LiSnSb [F-43m], pH: 7 by a Pourbaix diagram (r2SCAN, with tabulated energies of ions and oxides) → Gibbs free energy relative to the stable Pourbaix phases at 0 V and pH 7 0.93 eV per atom, dissolved plus gaseous atom fraction on an O- and H-free basis (pH = 7, E = 0 V) 33 %, volume ratio of oxygen-containing solid products to the parent phase at pH 7 and 0 V 0.5
Co3LuSi2 [P6/mmm] by PBE → net magnetic moment μ 0.00 μ_B/atom
MnAgCs2Cl6 [Fm-3m] by r2SCAN+rVV10 → net magnetic moment μ 0.40 μ_B/atom
MnInO3 [Pnma] by PBE → cell volume per atom 11.1 Å³ per atom
Al2CoNa3O6 [C2/m] by r2SCAN → calculated band gap 2.52 eV
Na4P2S7 [Fmm2] by r2SCAN+rVV10 → net magnetic moment μ 0.00 μ_B/atom
Li5V2Si2O10 [Pmm2] by r2SCAN+U → formation energy per atom -2.61 eV per atom
CaBaSi [Pnma] by r2SCAN+rVV10 → mass density 3.49 g/cc, energy relative to competing phases -38 meV per atom, E_coh per atom 3.64 eV per atom